Simulation summary

* Sr4TiSnO8 in C2/m: r2SCAN lowest Γ-point phonon frequency excluding acoustic modes (imaginary reported as negative) 49.63 cm⁻¹, relative permittivity εr (electronic contribution, averaged over directions) 4.005, static refractive index n(0) averaged over directions 2.001
* Ta4Mn3Fe in Pmmm: r2SCAN electronic density of states at the Fermi level N(EF) 0.48 per eV per atom
* ZnSnO3 in Amm2, on the lattice of ZnGeO3: PBE0+SOC calculated minimum direct band gap 2.966 eV [lab value: unstrained ZnSnO3 (R-3): optical gap 3.7 eV (at an unstated temperature, by optical absorption)]
* Ag2CoBr4 in I-42m: r2SCAN+U+rVV10 shifted to the HSE06 gap RI at 589 nm (polarization ⊥ c) 2.15, refractive index nc at 589 nm 2.02